Calculated properties

PBEsol gives the In$_{Si}$ defect (3-fold site) in Si$_2$CGe (Pmn2$_1$, no. 31) (25% In doping) a lattice constant a of 3.323 Å, a lattice constant b of 7.320 Å, a lattice constant c of 5.363 Å, a mean distance from the doped site to its 3 nearest neighbours of 2.235 Å and a change in volume per atom of 10.23 %.
r²SCAN gives CdTe (uniaxial [111] strain of +2.4%) a lattice constant a of 6.582 Å, a density of 5.594 g/cm³, a mean distance to the nearest neighbour of 2.846 Å, a shortest distance from Te to its first shell of neighbours of 2.846 Å, a longest distance from Te to its first shell of neighbours of 2.864 Å and a mean transverse strain of -0.670 %. In experiments on unstrained CdTe (cubic, F-43m), the density is 5.86 g/cm³. In experiments on unstrained CdTe (β, cubic, F-43m), a = 6.48 Å.
PBE+D3(BJ) gives a two-dimensional (2D) nanosheet of CdCl$_2$ (bilayer, one layer rotated by 180°, Cl directly above Cd) a lattice constant a of 3.847 Å, a mean distance to the nearest neighbour of 2.657 Å, a height between the outermost atoms of 8.830 Å and a spacing of the two layers' centres of 5.910 Å.
PBEsol predicts that γ-MoC (P-6m2) (at 2.5 GPa) has a lattice constant a of 2.886 Å, a lattice constant c of 2.802 Å, a density of 8.867 g/cm³, a mean distance to the nearest neighbour of 2.177 Å, a shortest distance from Mo to its first shell of neighbours of 2.177 Å and a longest distance from Mo to its first shell of neighbours of 2.177 Å. Experiment gives MoC (hexagonal, P-6m2) at ambient pressure a = 2.901, c = 2.786 Å (diffraction database reference). Experiment gives MoC (γ, hexagonal, P-6m2) at ambient pressure a density of 8.7 g/cm³.
PBEsol predicts that HgZn$_2$S$_3$ (P3m1, no. 156) has a lattice constant a of 3.893 Å, a lattice constant c of 9.678 Å, a density of 5.588 g/cm³ and a mean distance to the nearest neighbour of 2.351 Å.
PBEsol gives tetragonal Pt$_2$Si (biaxial ε$_∥$ = +3%, (001) plane) a lattice constant a of 4.046 Å, a lattice constant c of 5.589 Å, a density of 15.18 g/cm³, a mean distance to the nearest neighbour of 2.459 Å, a shortest distance from Pt to its first shell of neighbours of 2.459 Å and a longest distance from Pt to its first shell of neighbours of 2.861 Å. Measurements on unstrained Pt2Si (α, ZrH2 type, I4/mmm) find a density of 15.196 g/cm³ (at 34 at.% Si, X-ray density). Measurements on unstrained Pt2Si (I4/mmm) find a = 3.948, c = 5.963 Å (diffraction).
PBEsol gives TaWSi$_4$ (P4/mmm, no. 123) a lattice constant a of 3.225 Å, a lattice constant c of 7.988 Å, a density of 9.536 g/cm³ and a mean distance to the nearest neighbour of 2.630 Å.
PBEsol predicts that MnFe$_2$Pd$_3$Ni$_6$ (Pm, no. 6) has a lattice constant a of 5.139 Å, a lattice constant b of 3.618 Å, a lattice constant c of 8.096 Å, a density of 9.746 g/cm³, a mean distance to the nearest neighbour of 2.487 Å and a β of the conventional cell of 108.5 °.
PBEsol predicts that antifluorite Na2Se (Fm-3m) has a lattice constant a of 6.771 Å, a density of 2.674 g/cm³, a mean distance to the nearest neighbour of 2.932 Å, a shortest distance from Na to its first shell of neighbours of 2.932 Å and a longest distance from Na to its first shell of neighbours of 2.932 Å. In the lab, it shows a = 6.825 Å (anti-fluorite, 298 K) and a density of 2.61 g/cm³ (fluorite, X-ray).
PBEsol predicts that rock-salt NbC (Fm-3m) has a lattice constant a of 4.450 Å, a density of 7.908 g/cm³, a mean distance to the nearest neighbour of 2.225 Å, a shortest distance from Nb to its first shell of neighbours of 2.225 Å and a longest distance from Nb to its first shell of neighbours of 2.225 Å. Experiment gives it a = 4.5 Å (fcc) and a density of 7.7 g/cm³.
PBEsol gives Li$_2$CN$_2$ (I4/mmm, no. 139) a lattice constant a of 3.661 Å, a lattice constant c of 8.696 Å, a density of 1.536 g/cm³, a mean distance to the nearest neighbour of 1.564 Å, a shortest distance from N to its first shell of neighbours of 1.235 Å and a longest distance from N to its first shell of neighbours of 1.235 Å. Measurements on it find a = 3.687, c = 8.668 Å (diffraction) and a density of 1.51 g/cm³ (tetragonal).
r²SCAN gives δ-TiH$_2$ a lattice constant a of 4.409 Å, a density of 3.865 g/cm³, a mean distance to the nearest neighbour of 1.909 Å and a shortest distance from Ti to another atom of 1.909 Å. As measured, it has a = 4.424 Å (δ (fcc), hydrogen-saturated, H/M = 2.0, XRD) and a density of 3.75 g/cm³ (fcc).
PBEsol predicts that HfTiV2O8 (P2) (at 4.5 GPa) has a lattice constant a of 5.353 Å, a lattice constant b of 5.367 Å, a lattice constant c of 5.424 Å, a density of 5.579 g/cm³, a mean distance to the nearest neighbour of 1.905 Å and a shortest distance from V to its first shell of neighbours of 1.870 Å.
PBEsol predicts that Hf$_3$ZrN$_4$ (P$\bar{6}$m2, no. 187) has a lattice constant a of 3.137 Å, a lattice constant c of 10.80 Å, a density of 12.31 g/cm³ and a mean distance to the nearest neighbour of 2.254 Å.
PBEsol gives wurtzite ZnS (P63mc) (at 7.5 GPa) a lattice constant a of 3.680 Å, a lattice constant c of 6.060 Å, a density of 4.553 g/cm³, a mean distance to the nearest neighbour of 2.260 Å, a shortest distance from Zn to its first shell of neighbours of 2.260 Å and a longest distance from Zn to its first shell of neighbours of 2.260 Å. Experimentally, ZnS (wurtzite 2H, P63mc) at ambient pressure has a density of 4.09 g/cm³ (X-ray density). Experimentally, ZnS (wurtzite, P63mc) at ambient pressure has a = 3.822, c = 6.26 Å (300 K).
PBE+D3(BJ) gives In$_3$GaSe$_3$S (P3m1, no. 156) (at a (0001) biaxial strain of -1.5%, indices referred to the ordered structure's axes) a lattice constant a of 3.867 Å and a lattice constant c of 16.60 Å.